Simulation summary

DFT (r2SCAN) predicts that Hf2ZnC (P21/m) has a unit-cell parameter a of 3.257 angstrom, a lattice parameter b of 4.493 angstrom and a lattice parameter c of 8.698 angstrom. DFT (r2SCAN) predicts that Ce2Ti2O5S2 (I4/mmm) has a cerium site moment of 0.83 μ_B and a titanium site moment of 0.04 μ_B. DFT (r2SCAN) gives the (001) surface of Bi2Ge2O7 (C2/m) (ending in half a plane of Bi over 3 O, from the bulk band edges) a surface electron affinity χ of 1.68 eV. DFT (r2SCAN) predicts that K2NdP5O15 (Cc) has an elastic constant C11 of 84.4 GPa, an elastic constant C12 of 39.8 GPa, an elastic constant C13 of 37.5 GPa, an elastic constant C22 of 74.5 GPa, an elastic constant C23 of 28.8 GPa and an elastic constant C33 of 103 GPa. r2SCAN+rVV10 predicts that AlAsS3 (C2/m) has an effective mass of electrons along the crystallographic b axis of 0.16 m_0, a me* along [101] of 2.5 m_0 and an electron mass 7° off the [10−1] direction of 4.1 m_0. DFT (r2SCAN) gives the Y3SnSe2 (131) surface (C2/c) a WF of 3.21 eV. r2SCAN+rVV10 gives Gd2NBr3 (P-1) a volume per atom of 26.4 A^3/atom. When it is measured, the volume is 26.43 Å³/atom (diffraction). DFT (r2SCAN) gives Sc6In2CN (P4/mmm) (2:2 superlattice) a density of states N(E) averaged over approximately EF ± 0.4 eV of 0.352 states/eV per atom. hybrid DFT (HSE06) predicts that Sr2CuAl (R3m) (at the lattice parameters of Sr2PtAl) has a density of states N(E) averaged over approximately EF ± 0.2 eV of 0.786 states/eV per atom and a mean Fermi speed of 3.868 10⁵ m/s. HSE12 gives epsilon-TiO (+1.5% equibiaxial strain in (0001)) a lowest zone-center optical phonon frequency (negative if imaginary) of 261.2 cm^-1. r2SCAN+rVV10 predicts that C6H8Ag5N3O11S2 (C2/m) has an energy above hull (E_hull) of 346 meV per atom, a cohesive energy of 4.28 eV per atom and a volumetric mass density of 3.99 g cm⁻³. DFT (r2SCAN) gives the (10-10) surface of KCdZn2(BO3)2F (P-31c) (ending in Zn2F (out of Zn2B2O2F) over 2 O, B2O2 (out of Zn2B2O2F) and 2 O, from the bulk band edges) a surface ionization potential (IP) of 6.39 eV. DFT (r2SCAN) gives Ca2NiPt3Si4 (P-4m2) a volume per atom of 16.9 A^3/atom. HSE06 + SOC gives electrons in BaTiO3 (P21/m) a Seebeck coefficient at 600 K and a carrier concentration of 1e+18 cm⁻³ of -575 μV/K, a Seebeck coefficient at 600 K and a carrier concentration of 1e+19 cm⁻³ of -379 μV/K, a Seebeck coefficient at 600 K and a carrier concentration of 1e+20 cm⁻³ of -206 μV/K and a Seebeck coefficient at 600 K and a carrier concentration of 1e+21 cm⁻³ of -104 μV/K. r2SCAN + SOC gives hole carriers in Sr3BiAs (Pmmn) (remark: The undoped crystal's own electrons and holes change the coefficient by 10 μV/K or more up to 10¹⁹ per cm³ at 900 K, and the second set's often at heavier doping and lower temperature too. Those values hang on the gap, and on giving electrons and holes the same relaxation time. r2SCAN usually makes a gap too narrow. HSE06 gives these bands a gap of 0.89 eV) a Seebeck coefficient at 600 K and a carrier concentration of 1e+18 cm⁻³ of 563 μV/K, a Seebeck coefficient at 600 K and a carrier concentration of 1e+19 cm⁻³ of 368 μV/K, a Seebeck coefficient at 600 K and a carrier concentration of 1e+20 cm⁻³ of 182 μV/K and a Seebeck coefficient at 600 K and a carrier concentration of 1e+21 cm⁻³ of 88 μV/K. DFT (r2SCAN) gives NpMoO4(OH)2 (P-1) a conduction-band effective mass of 2.90 m_0. DFT (r2SCAN) gives La2ZrPt4Ge3 (P-4m2) a volume-normalised absorption cross-section of a small spherical particle in water over 400–700 nm of 14 μm²/μm³ and a volume-normalised absorption cross-section of a small spherical particle in water over 700–1350 nm of 8.2 μm²/μm³. r2SCAN+rVV10 predicts that TiSnSe3 (Pnma) has a volume per atom of 24.6 A^3/atom. the study of doping limits (r2SCAN, against HSE06's band edges) gives Ba3CuScZrO7 (P4/nmm) an E_pin(p-type) − E_VBM of 1.10 eV and an EC − EF at the n-type doping limit of 1.76 eV. DFT (r2SCAN) predicts that Y2Zn2GeSi (Pmmn) has an Y 4d electron count per atom (filled states) of 2.3, an occupied Y 4d band centre relative to EF of -2.21 eV, a Zn 3d electron count per atom (filled states) of 9.9, an occupied Zn 3d band centre relative to EF of -7.80 eV, a Ge 4s electron count per atom (filled states) of 1.4 and an occupied Ge 4s band centre relative to EF of -9.20 eV. r2SCAN+rVV10 gives NaH(100) covered by Ag2ZnSnS4(001) a work of interfacial separation of 0.77 J/m2, a minimum distance across the interface d_min of 1.74 angstrom and an interface dipole Δ of 1.50 eV. r2SCAN+U gives LuMn2O5 (Pbam) a mean Lu Bader volume of 11.6 Å3, a mean Mn Bader volume of 7.6 Å3 and a mean O Bader volume of 11.7 Å3. hybrid DFT (HSE06) predicts that a hydrogen interstitial defect neighboring the oxygen vacancy in cubic Sc2O3 has a total magnetic moment in charge state +3 of 0 μ_B and a total magnetic moment in charge state -1 of 0 μ_B. r2SCAN+rVV10 gives Mg2SnSe4 (I4/mmm) a volumetric mass density of 4.94 g cm⁻³, a cohesive energy of 3.46 eV per atom and a N(EF) of 0.215 per eV per atom. r2SCAN+rVV10 predicts that Tl2Ca(SeO3)2 (C2/m) has a heat of formation of -1.42 eV per atom. r2SCAN+rVV10 predicts that Cu2HgSiS4(010) covered by PtCoO2(0001) has a minimum distance across the interface d_min of 2.24 angstrom and an interface dipole Δ of 0.20 eV. DFT (r2SCAN) gives RbIO2F2 (Pca21) an elastic constant C44 of 11.8 GPa, an elastic constant C55 of 7.2 GPa and an elastic constant C66 of 10.1 GPa. DFT (r2SCAN) gives V2FeNi9 (P4/mmm) a bare conduction-electron plasma energy Ep of 2.59 eV, a lowest unscreened intraband plasma energy over electric-field directions of 2.09 eV, a lowest plasmon excitation energy of 11.94 eV, a −ε1/ε2 at 633 nm of 0.15, an αs (opaque sample) of 32 % and a daylight transmittance of a 10 nm film of 10 %. DFT (r2SCAN) predicts that Y2Fe2Ni15 (R-3m) has a (ρλ)_max (worst transport axis) of 16.4 ×10⁻¹⁶ Ω m² and a degree of spin polarization of the current of 60 %. HSE06 + SOC predicts that C9H9Br2CuN2 (C2/m) (remark: The electrons are so heavy that they may hop rather than move in bands, which the calculation assumes) has an undoped Seebeck coefficient at 600 K in the density-of-states scattering model of -969 μV/K and an undoped Seebeck coefficient at 900 K in the density-of-states scattering model of -702 μV/K. DFT (r2SCAN) gives AgB3O5 (Pna21) a Pugh ratio (K/G) of 2.23, a longitudinal wave velocity of 6.90 km s⁻¹, a shear sound velocity of 3.66 km s⁻¹, an average acoustic velocity of 4.09 km s⁻¹, a characteristic Debye temperature Θ of 579 K and a minimum lattice thermal conductivity κ_min of 1.8 W m-1 K-1. DFT (r2SCAN) predicts that PdAu6Zn5 (Cmmm) has an elastic constant C11 of 179 GPa, an elastic constant C12 of 96.2 GPa, an elastic constant C13 of 135 GPa, an elastic constant C22 of 158 GPa, an elastic constant C23 of 120 GPa and an elastic constant C33 of 136 GPa.